First-principles data

According to HSE06 hybrid DFT, tetragonal thallium indium ditelluride has a calculated smallest direct gap of 1.212 eV. At the r2SCAN meta-GGA level, CaHgCd (P-6m2) shows a calculated band gap of 0.00 eV. At the r2SCAN+D4, averaged at 300 K level, YHS (P-6m2) shows a mean hole mass of 0.28 mₑ. According to DFT (PBE), MgCd2ZnTe4 (Cm) has a formation energy of -0.55 eV/atom. At the DFT (PBEsol) level, Al2NP (P3m1) shows a bulk modulus of 117 GPa. At the r2SCAN meta-GGA level, MoWAl6 (P4/mmm) shows a volume of 14.9 Å³/atom. At the PBE+D3(BJ) level, an ultrathin sheet of Ga2TeSe (P3m1) (1 monolayer) shows a calculated band gap of 1.23 eV. Experiment gives GaTe0.5Se0.5 (alloy, monoclinic, C2/m) a band gap of 1.8 eV (nanostructure, photoluminescence). According to HSE06 hybrid DFT, NiCr2Se2S2 (C2/m) has a calculated band gap of 1.31 eV.